First-principles data

At the GGA-PBEsol level, stishovite (SiO₂) (under 8 GPa) shows an entropy at 298.15 K of 24.177 J/(mol K). When SiO2 (stishovite, P42/mnm) at ambient pressure is measured, the standard entropy is 6.13 cal/(mol K) (298 K).
According to GGA-PBEsol, NbRu₂Al in P4/mmm has an entropy at 298.15 K of 107.48 J/(mol K).
At the PET-OMAD-S (machine-learned potential) level, CaMgGe₂O₆ in R3̄ shows an entropy at 298.15 K of 161.4 J/(mol K).
According to PET-OMAD-S (machine-learned potential), Al2PSb in P3m1 has an entropy at 298.15 K of 113.04 J/(mol K).
According to PET-OMAD-S (machine-learned potential), SrGaSnH in P3m1 has an entropy at 298.15 K of 129.20 J/(mol K).
At the GGA-PBEsol level, SiTiN₂ in R3̄m shows an entropy at 298.15 K of 45.12 J/(mol K).
At the GGA-PBEsol level, RuAl in P63/mmc shows an entropy at 298.15 K of 58.08 J/(mol K).
At the GGA-PBEsol level, wurtzite HgS shows an entropy at 298.15 K of 87.72 J/(mol K). When HgS (metacinnabar, F-43m) is measured, the standard entropy is 19.9 cal/(mol K).
At the PET-OMAD-S (machine-learned potential) level, AlB2-type ScB₂ (under 20 GPa) shows an entropy at 298.15 K of 28.848 J/(mol K).
According to PET-OMAD-S (machine-learned potential), hcp Mg has an entropy at 298.15 K of 31.44 J/(mol K). When it is measured, the standard entropy is 33 J/(mol K) (298 K).
At the PET-OMAD-S (machine-learned potential) level, NbC in P-6m2 shows an entropy at 298.15 K of 36.42 J/(mol K). Experimentally, NbC (Fm-3m) has a standard entropy of 35.1 J/(mol K) (298 K).
At the GGA-PBE level, w-BN shows an entropy at 298.15 K of 6.932 J/(mol K). Measurements on BN (α, P63/mmc) find a standard entropy of 3.67 cal/(mol K) (298 K).
According to PET-OMAD-S (machine-learned potential), AlBN₂ in P4̄m2 has an entropy at 298.15 K of 30.844 J/(mol K).
At the GGA-PBEsol level, Be in P63/mmc shows an entropy at 298.15 K of 8.794 J/(mol K). Experimentally, it has a standard entropy of 9.54 J/(mol K) (Mg type, 298 K).
According to PET-OMAD-S (machine-learned potential), hexagonal-diamond Ge in P6₃/mmc has an entropy at 298.15 K of 33.19 J/(mol K). Experimentally, Ge (Fd-3m) has a standard entropy of 31.09 J/(mol K) (298.15 K, evaluated compilation).
At the GGA-PBEsol level, hcp Ag (hexagonal close-packed starting structure) shows an entropy at 298.15 K of 41.78 J/(mol K). Measurements on Ag (native silver, Fm-3m) find a standard entropy of 42.55 J/(mol K) (298 K).
At the PET-OMAD-S (machine-learned potential) level, NaAlSi in P4/nmm shows an entropy at 298.15 K of 85.92 J/(mol K).
According to PET-OMAD-S (machine-learned potential), MoP in P6̄m2 (under 2 GPa) has an entropy at 298.15 K of 41.36 J/(mol K).
According to PET-OMAD-S (machine-learned potential), TiSi₃C₄ in P3m1 has an entropy at 298.15 K of 86.00 J/(mol K).
At the PET-OMAD-S (machine-learned potential) level, alpha-Mg₃Sb₂ (under 1 GPa) shows an entropy at 298.15 K of 181.95 J/(mol K). In experiments on Mg3Sb2 (hexagonal, P-3m1) at ambient pressure, the standard entropy is 136.6 J/(mol K) (298 K).
At the PET-OMAD-S (machine-learned potential) level, rutile GeO₂ in P4₂/mnm shows an entropy at 298.15 K of 43.32 J/(mol K). When GeO2 (P42/mnm) is measured, the standard entropy is 9.5 cal/(mol K) (tetragonal, 298 K).